| Compound | Symmetry | Case | Theory | Result | measured |
|---|---|---|---|---|---|
| HgSe$_3$ | No. 5 | - | HSE06 | theoretical smallest direct band-gap energy E$_g$,dir 1.76 eV | - |
| La$_2$Ti$_4$O$_{11}$ | No. 173 | - | HSE06 | theoretical smallest direct band-gap energy E$_g$,dir 4.37 eV; bandgap calculated with spin–orbit coupling (SOC) 4.22 eV | - |
| RbGa(NH2)4 | P4/n | - | HSE06 | theoretical smallest direct band-gap energy E$_g$,dir 4.97 eV; bandgap calculated with spin–orbit coupling (SOC) 4.97 eV | - |
| Li2Fe(AsO4)(CO3) | P21/m | - | HSE06 | theoretical smallest direct band-gap energy E$_g$,dir 3.71 eV | - |
| NaNO3 | Pnma | - | r2SCAN+rVV10 | theoretical smallest direct band-gap energy E$_g$,dir 3.11 eV | - |
| Tl$_2$Pb$_2$Te$_3$ | No. 12 | - | HSE06 | theoretical smallest direct band-gap energy E$_g$,dir 1.20 eV; bandgap calculated with spin–orbit coupling (SOC) 0.42 eV; theoretical minimum vertical band gap in the presence of SOC 0.62 eV | - |
| CsPb(BF$_4$)$_3$ | No. 8 | - | r²SCAN | theoretical smallest direct band-gap energy E$_g$,dir 7.46 eV; bandgap calculated with spin–orbit coupling (SOC) 6.18 eV | - |
| SrSnV$_2$O$_8$ | No. 164 | - | HSE06 | theoretical smallest direct band-gap energy E$_g$,dir 4.98 eV; bandgap calculated with spin–orbit coupling (SOC) 4.83 eV; theoretical minimum vertical band gap in the presence of SOC 4.98 eV | - |
| Ba$_3$SnTe$_4$ | No. 123 | - | HSE06 | theoretical smallest direct band-gap energy E$_g$,dir 1.39 eV; bandgap calculated with spin–orbit coupling (SOC) 1.23 eV; theoretical minimum vertical band gap in the presence of SOC 1.23 eV | - |
| K$_3$Cd$_2$Cl$_2$F$_5$ | No. 139 | - | HSE06 | theoretical smallest direct band-gap energy E$_g$,dir 5.42 eV; bandgap calculated with spin–orbit coupling (SOC) 5.28 eV | - |
| Bi$_5$Nb$_2$O$_{12}$ | No. 12 | - | HSE06 | theoretical smallest direct band-gap energy E$_g$,dir 1.75 eV | - |
| orthorhombic Ag$_2$CrO$_4$ | - | on the r2SCAN structure | G0W0 from PBE | theoretical smallest direct band-gap energy E$_g$,dir 2.43 eV | - |
| Rb$_2$PbHfS$_4$ | No. 15 | - | r2SCAN+rVV10 | theoretical smallest direct band-gap energy E$_g$,dir 2.57 eV; bandgap calculated with spin–orbit coupling (SOC) 2.25 eV | - |
| TaC$_2$O$_6$ | No. 74 | - | r2SCAN+rVV10 | theoretical smallest direct band-gap energy E$_g$,dir 3.11 eV | - |
| C$_9$H$_7$Mo$_2$N$_7$O$_6$ | No. 2 | - | HSE06 | theoretical smallest direct band-gap energy E$_g$,dir 3.00 eV; bandgap calculated with spin–orbit coupling (SOC) 3.00 eV | - |
| K$_2$Pd$_3$Te$_4$ | No. 69 | - | HSE06 | theoretical smallest direct band-gap energy E$_g$,dir 0.90 eV; bandgap calculated with spin–orbit coupling (SOC) 0.58 eV; theoretical minimum vertical band gap in the presence of SOC 0.88 eV | - |
| Zn$_2$PN$_3$ | No. 36 | - | HSE06 | theoretical smallest direct band-gap energy E$_g$,dir 4.97 eV; mass density 5.38 g/cm³; energy relative to competing phases -177 meV atom⁻¹ | - |
| RbZnPuF$_6$ | No. 74 | - | HSE06 | theoretical smallest direct band-gap energy E$_g$,dir 3.93 eV | - |
| FrGaHP$_3$O$_{10}$ | No. 5 | - | r²SCAN | theoretical smallest direct band-gap energy E$_g$,dir 5.64 eV; bandgap calculated with spin–orbit coupling (SOC) 5.58 eV; theoretical minimum vertical band gap in the presence of SOC 5.63 eV | - |
| RbYMgTe$_3$ | No. 11 | - | r2SCAN+rVV10 | theoretical smallest direct band-gap energy E$_g$,dir 1.97 eV; bandgap calculated with spin–orbit coupling (SOC) 1.73 eV | - |
| ZnAl$_2$Se$_4$ | No. 74 | - | HSE06 | theoretical smallest direct band-gap energy E$_g$,dir 0.53 eV | ZnAl2Se4 (I-4): band gap = 3.52 eV (13 K, optical energy gap) |
| SrCa2LaMnFeNb2O12 | Cc | - | r2SCANh | theoretical smallest direct band-gap energy E$_g$,dir 1.59 eV; mass density 5.28 g/cm³; energy relative to competing phases 40 meV atom⁻¹ | - |
| MnIn$_2$Br$_6$Cl$_2$ | No. 12 | - | HSE06 | theoretical smallest direct band-gap energy E$_g$,dir 3.40 eV | - |
| Na$_2$BaS$_2$ | No. 164 | - | HSE06 | theoretical smallest direct band-gap energy E$_g$,dir 4.06 eV; bandgap calculated with spin–orbit coupling (SOC) 4.03 eV | - |